Simulation summary

compound & symmetry & experimental value & theory & result \\
\hline
BaNpHfO$_6$ & P$\bar{3}$1c & - & r2SCAN+U & magnetization 0.076 T \\
Ti5AlTe2 & I4/mcm & - & r2SCAN & magnetization 0.064 T; spin polarization ratio at the Fermi level 17 % \\
CuOsF$_6$ & P$\bar{3}$1c & - & r2SCAN & magnetization 0.35 T \\
Li$_3$In$_3$RhO$_8$ & R$\bar{3}$m & - & r2SCAN & magnetization 0.069 T \\
VFe2Rh5 & Pbam & - & r2SCAN & magnetization 0.97 T; spin polarization ratio at the Fermi level -33 % \\
Ba2SrNbO6 & C2/m & - & r2SCAN & magnetization 0.071 T; spin polarization ratio at the Fermi level -100 % \\
AlCrTiO$_6$ & P4$_2$nm & - & r2SCAN+U & magnetization 0.14 T; spin polarization ratio at the Fermi level 100 % \\
KReH$_2$Br$_8$ & P$\bar{1}$ & - & r2SCAN+rVV10 & magnetization 0.067 T \\
Ag$_2$PbCuBr$_6$ & P1 & - & r2SCAN+rVV10 & magnetization 0.041 T; spin polarization ratio at the Fermi level -58 % \\
rhombohedral copper(I) ferrite & - & saturation moment per atom 1.25 μB (delafossite, rhombohedral, powder, in a saturating field, 8 K, pulsed-field magnetization) & r2SCAN+U & magnetization 0.00 T; energy change from FM to the most stable non-FM ordering -10 meV per magnetic atom \\
La$_5$CoRh & P2$_1$/m & - & r2SCAN & magnetization 0.017 T; spin polarization ratio at the Fermi level -1 % \\
Sr$_6$AgZn$_2$ & C2/m & - & r2SCAN & magnetization 0.011 T; spin polarization ratio at the Fermi level -9 % \\
PbNiOsO$_6$ & P312 & - & r2SCAN+U & magnetization 0.20 T; spin polarization ratio at the Fermi level 51 % \\
C36 TiCo2 & P63/mmc & - & r2SCAN & magnetization 0.62 T; spin polarization ratio at the Fermi level -38 % \\
EuY$_2$TaO$_7$ & Cmcm & - & r2SCAN & magnetization 0.48 T \\
Fe3(SO4)4·14H2O & P-1 & - & r2SCAN+U+rVV10 & magnetization 0.28 T \\
ZrMn5P3 & P21/m & - & r2SCAN & magnetization 0.074 T; spin polarization ratio at the Fermi level -27 % \\
Nb5O9 & P-1 & - & r2SCAN & magnetization 0.068 T; spin polarization ratio at the Fermi level 68 % \\
Mg$_3$GeN & Pm$\bar{3}$m & - & r2SCAN & magnetization 0.034 T; spin polarization ratio at the Fermi level 22 % \\
Yb4Ge3O9F6 & Cmcm & - & r2SCAN & magnetization 0.17 T \\
CaAg$_2$IrF$_8$ & P2/m & - & r2SCAN & magnetization 0.070 T; spin polarization ratio at the Fermi level -99 % \\
Ba$_6$Sr$_{23}$ & Fm$\bar{3}$m & - & r2SCAN & magnetization 0.013 T; spin polarization ratio at the Fermi level 11 % \\
VRuRhGe & I$\bar{4}$m2 & - & r2SCAN & magnetization 0.11 T; spin polarization ratio at the Fermi level 23 % \\
UCe₃Cs₄Se₈ & R3̄m & - & r2SCAN+rVV10 & magnetization 0.13 T \\
Ti$_5$MnCo$_4$ & P4/mmm & - & r2SCAN & magnetization 0.25 T; spin polarization ratio at the Fermi level 56 % \\
Al$_{19}$CrO$_{30}$ & P1 & - & r2SCAN+U & magnetization 0.082 T \\
Ag$_8$VS$_6$ & Pmn2$_1$ & - & r2SCAN & magnetization 0.039 T; spin polarization ratio at the Fermi level 100 % \\
K$_3$Na$_2$TeO$_6$ & C2/m & - & r2SCAN & magnetization 0.065 T; spin polarization ratio at the Fermi level -100 % \\
NiRhPt14 & Amm2 & - & r2SCAN & magnetization 0.32 T; spin polarization ratio at the Fermi level -9 % \\
HfNiRhIr & Pmmm & - & r2SCAN & magnetization 0.086 T; spin polarization ratio at the Fermi level 21 % \\
FrEuMnSe$_3$ & Cmcm & - & r2SCAN+rVV10 & magnetization 0.66 T; spin polarization ratio at the Fermi level 100 % \\
La7GeP5 & Cmcm & - & r2SCAN+rVV10 & magnetization 0.024 T; spin polarization ratio at the Fermi level -1 % \\